Simulation summary

At the r2SCAN+rVV10 level, rhombohedral HgRhF6 (space group R-3) shows a largest spin moment on one atom of 0.640 μB.

At the DFT (r2SCAN) level, tetragonal La2MgIr4Si3 (space group P-4m2) shows an elastic constant (C11) of 204 GPa, an elastic constant (C12) of 163 GPa, an elastic constant (C13) of 119 GPa, an elastic constant (C33) of 218 GPa, an elastic constant (C44) of 66.2 GPa and an elastic constant (C66) of 58.2 GPa.

According to DFT (r2SCAN), orthorhombic Ag2HgSF2 (space group Cmcm) has an electrons per atom (filled shells, Ag 4d) of 9.8, a band centre from the valence band top (filled shells, Ag 4d) of -2.44 eV, an electrons per atom (filled shells, Hg 5d) of 9.9, a band centre from the valence band top (filled shells, Hg 5d) of -6.23 eV, an electrons per atom (filled shells, S 3p) of 4.8 and a band centre from the valence band top (filled shells, S 3p) of -3.24 eV.

According to DFT (r2SCAN), orthorhombic La2WO6 (space group Pmn21) has a strongest Raman line of 813 cm-1, a strongest Raman line percent of area of 9, a strongest Raman line efficiency of 120 ×10⁻⁹ per cm per sr, a total Raman efficiency of 1300 ×10⁻⁹ per cm per sr and a mean electronic permittivity of 4.31.

At the Boltzmann equation in the hybrid HSE06 level, Na2ZnSn4Ge (space group Cc) (temperature: 300) shows a mean lattice thermal conductivity at 300 K by the Boltzmann equation in HSE06 of 0.89 W/(m K), a lattice thermal conductivity in its worst direction at 300 K by the Boltzmann equation in HSE06 of 0.83 W/(m K), a ratio of the best direction's lattice thermal conductivity to the worst's at 300 K by the Boltzmann equation in HSE06 of 1.12, a mean width of the phonons, as a share of their frequency, in HSE06 at 300 K of 3.3 % and a share of the lattice thermal conductivity that is tunnelling between modes at 300 K by the Boltzmann equation in HSE06 of 18.47 %.

According to r2SCAN+rVV10 shifted to the HSE06 gap, orthorhombic AgAlTeSe (space group I212121) has a calculated onset above band gap of 0.09 eV, an onset of direct absorption at 10 per μm of 3.36 eV, a direct absorption at 589 nm of 0.51 per μm and an efficiency of an ideal solar cell 0.5 μm thick by direct absorption of 18.1 %.

At the r2SCAN+rVV10 level, monoclinic As2TeSe2 (space group C2/m) shows a volume of 26.1 Å³ per atom.

At the DD-RSH-CAM level, orthorhombic Al2PSb (space group Pmc21) shows a calculated band gap of 1.39 eV.

According to SOGGA, Ti3Zr3VBi2 (space group P-62m) has an energy of formation of -0.27 eV per atom.

According to HSE06 with spin–orbit coupling, electrons in the conduction band of monoclinic Sr3WO6 (space group C2/m) has a highest power factor over relaxation time (300 K) of 14 ×10¹⁰ W/(m K² s), a highest power factor over relaxation time (600 K) of 32 ×10¹⁰ W/(m K² s) and a highest power factor over relaxation time (900 K) of 42 ×10¹⁰ W/(m K² s).

According to HSE06 with spin–orbit coupling, monoclinic In2Te2S (space group C2/m) has a undoped Seebeck coefficient (best conducting, 900 K) of -501 μV/K, a undoped Seebeck coefficient (second, 900 K) of -882 μV/K and a undoped Seebeck coefficient (third, 900 K) of 253 μV/K.

According to DFT (r2SCAN), Fr2Ni3Te4 (space group Fmmm) has a hole mass (harmonic mean over directions) of 0.873 m_e.

According to r2SCAN+U, hexagonal RbNiCl3 (space group P63/mmc) has a hole mass (in the ab plane) of 4.1 m_e and a hole mass (along c) of 5.5 m_e.

At the hybrid DFT (HSE06) level, Ba4TaAs4 (space group P42/nmc) shows a sizes of the largest moments within atomic spheres (Ta) of 0.14 μB.

At the DFT (r2SCAN) level, trigonal Ba2Ni3CuSi2 (space group P3m1) (remark: metallic, and in good metals electrons carry most of the heat) shows a bulk over shear modulus of 2.47, a longitudinal sound speed of 4.47 km/s, a transverse sound speed of 2.29 km/s, a mean sound speed of 2.57 km/s, a Debye temperature of 281 K and a minimum lattice thermal conductivity of 0.68 W/(m K).

According to HSE06 with spin–orbit coupling, electrons in the conduction band of monoclinic Ba2SrUO6 (space group P21/c) (remark: The electrons are so heavy that they may hop rather than move in bands, which the calculation assumes) has a highest power factor over relaxation time (300 K) of 0.66 ×10¹⁰ W/(m K² s), a highest power factor over relaxation time (600 K) of 0.38 ×10¹⁰ W/(m K² s) and a highest power factor over relaxation time (900 K) of 0.26 ×10¹⁰ W/(m K² s).

At the DFT (r2SCAN) level, cubic YZrRhCu (space group F-43m) shows a mean Bader basin volume (Y) of 14.4 Å³, a mean Bader basin volume (Zr) of 15.7 Å³, a mean Bader basin volume (Rh) of 26.1 Å³ and a mean Bader basin volume (Cu) of 19.3 Å³.

At the r2SCAN+rVV10 level, monoclinic SnGeSSe (space group P21/m) (biaxially strained by +1% in the (001) plane) shows a longest distance from Ge to its first shell of neighbours of 2.595 Å and a strain normal to the (001) plane of -0.541 %.

At the PET-OMat-S (machine-learned potential) level, Cd3Pb2Se3TeS (space group Cm) shows a shear modulus (Hill average) of 3.57 GPa, a Young's modulus (Hill average) of 10.33 GPa, a Poisson's ratio (Hill average) of 0.445, a longitudinal speed of sound in a polycrystal of 2.547 km/s, a transverse speed of sound in a polycrystal of 0.801 km/s and an elastic Debye temperature of 83.64 K.

According to r2SCAN+D3, Ti2AlC MAX phase (space group P63/mmc) has an isotropic shear modulus of 128 GPa, an isotropic Young's modulus of 300 GPa, an isotropic Poisson's ratio of 0.172, an elastic constant C11 of 335 GPa, an elastic constant C12 of 67.9 GPa and an elastic constant C13 of 65.6 GPa. In the lab, Ti2AlC (P63/mmc) shows a shear modulus of 118 GPa, a Young's modulus of 277 GPa (polycrystal, ultrasonic speeds of sound) and a Poisson's ratio of 0.19.

At the DFT (r2SCAN) level, the (011) face of beta-BiF3 (top layer F, then Bi) shows a calculated gap at face of 5.19 eV.

According to DFT (r2SCAN), La2InAlO6 (space group P21/c) has a shear modulus of 82 GPa and a Young's modulus of 212 GPa.

At the r2SCAN+U level, tetragonal SrZn2MnF8 (space group I-4) shows a hole mass (in the ab plane) of 8.9 m_e.

At the vdW-DF2 level, Ni (space group Fm-3m) shows an elastic constant C33 of 218 GPa, an elastic constant C44 of 92.2 GPa and an elastic constant C66 of 92.2 GPa. In the lab, Ni (Fm-3m) shows a C44 of 124.2 GPa (fcc).

At the DFT (r2SCAN) level, cubic Ni6Sn2B (space group Fm-3m) shows a reflectance (450 nm) of 36 %, a reflectance (550 nm) of 46 %, a reflectance (633 nm) of 54 % and a reflectance (650 nm) of 56 %.

According to DFT (r2SCAN), hexagonal Ta7Rh24Pt9 (space group P-6m2) (NM calculation) has an energy of formation of -0.46 eV per atom.

At the r2SCAN+rVV10 level, orthorhombic Sr2Ge (100) deposited on cubic ZnS (110), fit 2 shows a work of separation of 1.10 J/m², a shortest distance across of 2.31 Å and an interface dipole of -2.39 eV.

According to DFT (r2SCAN), monoclinic Ag3OsBr2F6 (space group C2/m) has an energy above hull of 0.0 meV/atom, a cohesive energy of 3.45 eV/atom, a density of 5.84 g/cm³ and a formation energy with spin-orbit coupling of -1.392 eV/atom.

According to DFT (r2SCAN), a random solid solution of Cu2Si0.5Ge0.5Se3 (space group Cc) has a volume of 21.1 Å³ per atom.

According to DFT (r2SCAN), orthorhombic Sc14HfTi (space group Amm2) has a field gradient Vzz (Hf) of 11.0 ×10²¹ V/m², a field gradient's asymmetry (Hf) of 0.61, a quadrupole coupling size (Hf) of 899 MHz, a highest NQR line (Hf) of 185 MHz, a field gradient Vzz (Ti) of 1.88 ×10²¹ V/m² and a field gradient's asymmetry (Ti) of 0.81.

At the DFT (r2SCAN) level, hexagonal Sc2S (space group P63/mmc) shows a magnetisation of 0.27 T and a spin polarisation at Fermi level of -54 %.

According to r2SCAN with spin–orbit coupling, holes in monoclinic SrSi(AsO4)2 (space group C2/m) has a highest power factor over relaxation time (300 K) of 16 ×10¹⁰ W/(m K² s), a highest power factor over relaxation time (600 K) of 29 ×10¹⁰ W/(m K² s) and a highest power factor over relaxation time (900 K) of 37 ×10¹⁰ W/(m K² s).